Simulation summary

When In6IrO12 in R-3, #148 is calculated with r²SCAN, the average atomic volume at 300 K is 12.36 A^3/atom, the theoretical density at a temperature of 300 K is 7.59 g/cm^3, the bulk modulus without zero-point or thermal effects is 170 GPa, the 0 K bulk modulus is 166 GPa, the 300 K bulk modulus is 164 GPa and the constant-pressure heat capacity at 300 K is 376 J/(mol K). We ran r²SCAN on rock-salt MnN and found that its average atomic volume at 300 K is 9.30 A^3/atom, its theoretical density at a temperature of 300 K is 6.15 g/cm^3, its bulk modulus without zero-point or thermal effects is 202 GPa, its 0 K bulk modulus is 196 GPa, its 300 K bulk modulus is 193 GPa and its constant-pressure heat capacity at 300 K is 41.6 J/(mol K). In experiments on MnN (I4/mmm), the bulk modulus is 173 GPa (powder, X-ray diffraction in a diamond anvil cell). When monoclinic Cu2SiS3 in Cc is calculated with r²SCAN, the average atomic volume at 300 K is 17.65 A^3/atom, the theoretical density at a temperature of 300 K is 3.94 g/cm^3, the bulk modulus without zero-point or thermal effects is 88 GPa, the 0 K bulk modulus is 86 GPa, the 300 K bulk modulus is 83 GPa and the constant-pressure heat capacity at 300 K is 132.6 J/(mol K). In experiments on Cu2SiS3 (Cc), the density is 3.63 g/cm³ (low-temperature). We ran r²SCAN on YCu2Ge2 in I4/mmm, #139 and found that its average atomic volume at 300 K is 16.92 A^3/atom, its theoretical density at a temperature of 300 K is 7.09 g/cm^3, its bulk modulus without zero-point or thermal effects is 110 GPa, its 0 K bulk modulus is 108 GPa, its 300 K bulk modulus is 104 GPa and its constant-pressure heat capacity at 300 K is 122.0 J/(mol K). We ran r²SCAN on geikielite (MgTiO3) and found that its average atomic volume at 300 K is 10.36 A^3/atom, its theoretical density at a temperature of 300 K is 3.85 g/cm^3, its bulk modulus without zero-point or thermal effects is 177 GPa, its 0 K bulk modulus is 171 GPa, its 300 K bulk modulus is 168 GPa and its constant-pressure heat capacity at 300 K is 92.5 J/(mol K). As measured, MgTiO3 (R-3) has a volume of 10.25 Å³/atom (diffraction), a density of 3.895 g/cm³ (geikielite, 299 K, X-ray cell volume), a bulk modulus of 161 GPa (single crystal, high-pressure single-crystal X-ray diffraction) and a heat capacity of 91.88 J/(mol K) (298 K). When melilite-type Sr2MnSi2O7 is calculated with r²SCAN+U, the average atomic volume at 300 K is 14.43 A^3/atom, the theoretical density at a temperature of 300 K is 3.82 g/cm^3, the bulk modulus without zero-point or thermal effects is 91 GPa, the 0 K bulk modulus is 88 GPa, the 300 K bulk modulus is 87 GPa and the constant-pressure heat capacity at 300 K is 217 J/(mol K). When it is measured, the volume is 14.21 Å³/atom (293 K, diffraction). When Hf6Pd7Al16 in Fm-3m is calculated with r²SCAN, the average atomic volume at 300 K is 16.26 A^3/atom, the theoretical density at a temperature of 300 K is 7.91 g/cm^3, the bulk modulus without zero-point or thermal effects is 143 GPa, the 0 K bulk modulus is 140 GPa, the 300 K bulk modulus is 137 GPa and the constant-pressure heat capacity at 300 K is 670 J/(mol K). When LaCrTeO6 in P-31c, #163 is calculated with r²SCAN+U, the average atomic volume at 300 K is 13.51 A^3/atom, the theoretical density at a temperature of 300 K is 5.66 g/cm^3, the bulk modulus without zero-point or thermal effects is 143 GPa, the 0 K bulk modulus is 140 GPa, the 300 K bulk modulus is 139 GPa and the constant-pressure heat capacity at 300 K is 167.4 J/(mol K). When Hf6Pt7Al16 in Fm-3m, #225 is calculated with r²SCAN, the average atomic volume at 300 K is 16.22 A^3/atom, the theoretical density at a temperature of 300 K is 10.13 g/cm^3, the bulk modulus without zero-point or thermal effects is 160 GPa, the 0 K bulk modulus is 157 GPa, the 300 K bulk modulus is 154 GPa and the constant-pressure heat capacity at 300 K is 667 J/(mol K). We ran r²SCAN+rVV10 on rock-salt YSb in Fm-3m, #225 and found that its average atomic volume at 300 K is 29.83 A^3/atom, its theoretical density at a temperature of 300 K is 5.86 g/cm^3, its bulk modulus without zero-point or thermal effects is 66 GPa, its 0 K bulk modulus is 65 GPa, its 300 K bulk modulus is 64 GPa and its constant-pressure heat capacity at 300 K is 49.0 J/(mol K). Experiment gives it a volume of 29.28 Å³/atom (diffraction), a density of 5.97 g/cm³ (298 K) and a bulk modulus of 58 GPa (synchrotron powder X-ray diffraction under pressure). We ran r²SCAN on InAlP2 in P-4m2, #115 and found that its average atomic volume at 300 K is 23.11 A^3/atom, its theoretical density at a temperature of 300 K is 3.66 g/cm^3, its bulk modulus without zero-point or thermal effects is 79 GPa, its 0 K bulk modulus is 78 GPa, its 300 K bulk modulus is 77 GPa and its constant-pressure heat capacity at 300 K is 86.8 J/(mol K). We ran r²SCAN on normal spinel MgAl2O4 and found that its average atomic volume at 300 K is 9.54 A^3/atom, its theoretical density at a temperature of 300 K is 3.54 g/cm^3, its bulk modulus without zero-point or thermal effects is 201 GPa, its 0 K bulk modulus is 194 GPa, its 300 K bulk modulus is 193 GPa and its constant-pressure heat capacity at 300 K is 116.2 J/(mol K). In experiments on it, the volume is 9.87 Å³/atom (diffraction), the density is 3.6 g/cm³, the bulk modulus is 194 GPa (spinel, K' fixed at 4, high-pressure X-ray diffraction) and the heat capacity is 27.71 cal/(mol K) (298 K). We ran r²SCAN on B20 MnGe and found that its average atomic volume at 300 K is 14.69 A^3/atom, its theoretical density at a temperature of 300 K is 7.21 g/cm^3, its bulk modulus without zero-point or thermal effects is 75 GPa, its 0 K bulk modulus is 71 GPa, its 300 K bulk modulus is 65 GPa and its constant-pressure heat capacity at 300 K is 50.2 J/(mol K). In the lab, it shows a bulk modulus of 106 GPa (cubic B20, powder, neutron diffraction under pressure). We ran r²SCAN on Zr3Al4C6 in R-3m, #166 and found that its average atomic volume at 300 K is 12.31 A^3/atom, its theoretical density at a temperature of 300 K is 4.71 g/cm^3, its bulk modulus without zero-point or thermal effects is 199 GPa, its 0 K bulk modulus is 194 GPa, its 300 K bulk modulus is 192 GPa and its constant-pressure heat capacity at 300 K is 234 J/(mol K). Measurements on Zr3Al4C6 (R3m) find a volume of 11.97 Å³/atom (diffraction). We ran r²SCAN on ScPtSi in Pnma, #62 and found that its average atomic volume at 300 K is 16.73 A^3/atom, its theoretical density at a temperature of 300 K is 8.87 g/cm^3, its bulk modulus without zero-point or thermal effects is 157 GPa, its 0 K bulk modulus is 155 GPa, its 300 K bulk modulus is 152 GPa and its constant-pressure heat capacity at 300 K is 70.2 J/(mol K). When BaGa4O7 in Pmn21, #31 is calculated with r²SCAN, the average atomic volume at 300 K is 14.40 A^3/atom, the theoretical density at a temperature of 300 K is 5.08 g/cm^3, the bulk modulus without zero-point or thermal effects is 41 GPa, the 0 K bulk modulus is 40 GPa, the 300 K bulk modulus is 39 GPa and the constant-pressure heat capacity at 300 K is 228 J/(mol K).